Calculated properties

PBEsol+DMFT run on Ba2CoGa (#160), uniaxial strain ∥ [11-20]: +0.5% finished: Sommerfeld coefficient = 11.536 mJ/(mol K²)
PBEsol+DMFT run on Pt4NiGa (Cmmm) finished: Sommerfeld coefficient = 20.898 mJ/(mol K²)
PBEsol+DMFT run on molybdenum ditelluride (MoTe2) (#186), cell parameters taken from ZrTe2 finished: Sommerfeld coefficient = 14.013 mJ/(mol K²)
PBEsol+DMFT run on SrLa2Pd9 (#166), at 8 GPa finished: Sommerfeld coefficient = 10.96 mJ/(mol K²)
PBEsol+DMFT run on α-Sr2VO4 (#139), ε_biax = +2.4% in the (100) plane, all other strains zero finished: Sommerfeld coefficient = 35.434 mJ/(mol K²)
PBEsol+DMFT run on HfCrAs (P-62m) finished: Sommerfeld coefficient = 7.065 mJ/(mol K²)
PBEsol+DMFT run on Ta2Mn3Al (#123), under biaxial strain of -3.6% in the (110) plane finished: Sommerfeld coefficient = 25.482 mJ/(mol K²)
PBEsol+DMFT run on Ti2Cr2C3 (C2/m) finished: Sommerfeld coefficient = 15.820 mJ/(mol K²)
PBEsol+DMFT run on niobium subcarbide (Nb2C) (#164) finished: Sommerfeld coefficient = 2.904 mJ/(mol K²); vs experiment: NbC0.5 (alloy, orthorhombic): Sommerfeld coefficient = 0.839 mJ/(mol K²)
PBEsol+DMFT run on TaMoO4 (#109) finished: Sommerfeld coefficient = 6.384 mJ/(mol K²)
PBEsol+DMFT run on Ta2Nb5 (#166) finished: Sommerfeld coefficient = 26.131 mJ/(mol K²)
PBEsol+DMFT run on Ni2C (#58) finished: Sommerfeld coefficient = 1.845 mJ/(mol K²)
PBEsol+DMFT run on Cu3Au-type VIr3 finished: Sommerfeld coefficient = 5.544 mJ/(mol K²)
PBEsol+DMFT run on Mg2RuGa (#44) finished: Sommerfeld coefficient = 2.648 mJ/(mol K²)
PBEsol+DMFT run on Ti3FeCoIr (#139) finished: Sommerfeld coefficient = 34.836 mJ/(mol K²)
PBEsol+DMFT run on TiCo2Sn (#123), ε_biax = +1% in the (001) plane, all other strains zero finished: Sommerfeld coefficient = 29.796 mJ/(mol K²)
PBEsol+DMFT run on Rh2Pt (P-3m1), (0001) surface, 6.6 Å film finished: Sommerfeld coefficient = 18.414 mJ/(mol K²)
PBEsol+DMFT run on Y2Ni2Si (#12) finished: Sommerfeld coefficient = 9.390 mJ/(mol K²)
PBEsol+DMFT run on TaNb2Co9, film, in (0001) orientation,, about 12 Å thick, orientation given in the ordered crystal's axes, with aluminum in place of the outermost cobalt finished: Sommerfeld coefficient = 41.52 mJ/(mol K²)
PBEsol+DMFT run on VPd (#123) finished: Sommerfeld coefficient = 6.950 mJ/(mol K²)
PBEsol+DMFT run on TiCu3 (#221) finished: Sommerfeld coefficient = 25.056 mJ/(mol K²)
PBEsol+DMFT run on D019 MoCo3 (#194), under biaxial strain of -0.5% in the (0001) plane finished: Sommerfeld coefficient = 16.672 mJ/(mol K²)
PBEsol+DMFT run on La2Ni2Au (Cmmm) finished: Sommerfeld coefficient = 12.340 mJ/(mol K²)
PBEsol+DMFT run on Hf2TiN2 (R-3m) finished: Sommerfeld coefficient = 4.020 mJ/(mol K²)
PBEsol+DMFT run on Mn3Ni (#139) finished: Sommerfeld coefficient = 27.420 mJ/(mol K²)
PBEsol+DMFT run on TaFe (Pm-3m), (110) surface, 6.4 Å film finished: Sommerfeld coefficient = 5.332 mJ/(mol K²)
PBEsol+DMFT run on Ta2WMo (#123) finished: Sommerfeld coefficient = 6.744 mJ/(mol K²)
PBEsol+DMFT run on L12 Ni3In finished: Sommerfeld coefficient = 26.892 mJ/(mol K²); vs experiment: Ni3In (P63/mmc): Sommerfeld coefficient = 51.6 mJ/(mol K²) (with the phonons' share taken from Ni₃Sn, at a low temperature, from the heat capacity, on a sintered polycrystal)
PBEsol+DMFT run on NiCoS2 (#115), +1.5% axial strain along [100] at fixed cross-section finished: Sommerfeld coefficient = 15.352 mJ/(mol K²)
PBEsol+DMFT run on TiNi3Si2 (P-6m2), on the lattice of VNi3Si2 finished: Sommerfeld coefficient = 17.988 mJ/(mol K²)
PBEsol+DMFT run on Sc4PtPd2Zn (R-3m) finished: Sommerfeld coefficient = 15.560 mJ/(mol K²)
PBEsol+DMFT run on TiW2TaCo8 (#156) finished: Sommerfeld coefficient = 77.34 mJ/(mol K²)